DFT results

WO3 glass, Re incorporated on the W site, mean value for the sites sampled
functional: HSE06
remark: this method failed its lab check; a learned potential made the glass
effective correlation energy U (charge 0): 0.72 eV

Y3Al4Ge2 in P-62m
functional: PBEsol
remark: without LO-TO splitting
top optical phonon: 316 cm-1

Ba2YGaTe5 in Cmc21
functional: PBE
computed band gap: 0.47 eV
lab value: band gap = 1.08 eV (powder, diffuse reflectance)

VAu6In in P4/mmm
functional: r2SCAN
largest spin moment within a sphere: 2.65 μB

LaPbBi2 in P4/mmm
functional: PET-OMat-S (machine-learned potential)
shear modulus (Hill average): 16.76 GPa
Young's modulus (Hill average): 45.20 GPa
elastic constant C11: 59.25 GPa
elastic constant C12: 44.26 GPa
elastic constant C13: 42.25 GPa
elastic constant C33: 71.99 GPa

LiMgIr4Sn4 in Pmm2, -0.75% (001) biaxial strain
functional: r2SCAN
density of states within about 0.2 eV of the Fermi level: 0.384 states/eV per atom
mean in-plane stress, positive in tension: -1.287 GPa

ordered BaTe0.8Se0.2 in Immm
functional: r2SCAN+rVV10
mean electron mass: 0.42 m_e

AgAlSe2 in P-4m2, under biaxial strain of +1.5% in the (001) plane, other dimensions fixed
functional: r2SCAN+SOC
energy relative to the unstrained cell: 4.197 meV/atom
mean in-plane stress, positive in tension: 1.789 GPa

Zr2N in R-3m
functional: r2SCAN
permittivity at 633 nm (ε1): -0.07
permittivity at 633 nm (ε2): 18

IrAl2 in Pnma
functional: r2SCAN
states at Fermi level with spin-orbit coupling: 0.22 per eV per atom
cohesive energy with spin-orbit coupling: 5.35 eV/atom

Ni7GaB2 in I4/mmm
functional: r2SCAN
states at the Fermi level per eV per atom of its element (Ni 3d): 0.68
states at the Fermi level per eV per atom of its element (Ga 4s): 0.10
states at the Fermi level per eV per atom of its element (Ga 4p): 0.14
states at the Fermi level per eV per atom of its element (B 2p): 0.13

Zr2CoAl3 in R-3m
functional: r2SCAN
shear modulus: 96 GPa
Young's modulus: 229 GPa

MgBe2P2 in P-3m1, 600 K
functional: r2SCAN
median free path (heat carriers): 7.2 nm
median speed (heat carriers): 4.1 km/s
median lifetime (heat carriers): 1.9 ps

Li2O in Fm-3m, +1.5% [111] uniaxial strain
functional: rigid-ion Morse (force field)
energy relative to the unstrained cell: 0.981 meV/atom
uniaxial stress, positive in tension: 2.555 GPa

Pt3AuBi8 in R-3
functional: r2SCAN
volume: 26.5 Å³/atom

ordered Cd0.5Zn0.5S0.75Se0.25 in Cmm2
functional: PBEsol
bulk modulus: 66 GPa

Ag2AsOF5 in Imm2
functional: SG4
mean electronic relative permittivity: 2.500
long-wavelength refractive index (mean over directions): 1.581

AgSbTeO6 in P-31c
functional: r2SCAN
volume: 13.8 Å³/atom

Co8O2(TeO6)(AsO4)2 in P2_1/c
functional: HSE06
computed band gap: 2.47 eV

NbCuAl in P4/nmm
functional: r2SCAN+SOC
volume: 15.3 Å³/atom

AgGaGeO4 in I-4
functional: r2SCAN
strongest Raman line: 434 cm-1
strongest Raman line percent of area: 74
strongest Raman line efficiency: 340 ×10⁻⁹ per cm per sr
total Raman efficiency: 460 ×10⁻⁹ per cm per sr
mean electronic permittivity: 3.36

La6AsS5 in C2/m
functional: r2SCAN
shear modulus: 43 GPa
Young's modulus: 110 GPa

Fr2AgGaF6 in Fm-3m
functional: r2SCAN+SOC
r2SCAN gap with the coupling: 3.29 eV

BiNb3O9 in P21/m
functional: r2SCAN
field gradient Vzz (Bi): 14.5 ×10²¹ V/m²
field gradient's asymmetry (Bi): 0.25
quadrupole coupling size (Bi): 148 MHz
highest NQR line (Bi): 24.5 MHz

Co3Ge in I4/mmm
functional: r2SCAN
remark: doubtful
density of states within about 0.2 eV of the Fermi level: 0.876 states/eV per atom
largest spin moment on one atom: 1.647 μB

Sr2InNbO6 in P21/c
functional: r2SCAN
cohesive energy: 5.85 eV per atom

CaHf2TiN4 in Imma
functional: r2SCAN
states at the Fermi level: 0.29 per eV per atom

KBa2Ge3SbSe in Fmm2
functional: r2SCAN+rVV10
energy of formation: -0.95 eV/atom

FeRuRhSi in F-43m
functional: r2SCAN+SOC
orbital moments (spins along a, Fe): 0.052 μB
orbital moments (spins along a, Ru): 0.006 μB
orbital moments (spins along a, Rh): 0.022 μB

delafossite AgRhO2 in R-3m, (0001) surface, ending in O over Rh, from the bulk band edges
functional: HSE06
surface ionization energy: 8.18 eV

HgPbZn3S3Te2 in Cm, at the lattice parameters of CdHgZn3S3Te2
functional: MACE-MPA-0+D3(BJ) (machine-learned potential)
lowest optical phonon at the zone centre (negative if imaginary): 18.98 cm⁻¹

MnFePo2 in Pccm
functional: HSE06
computed band gap: 1.26 eV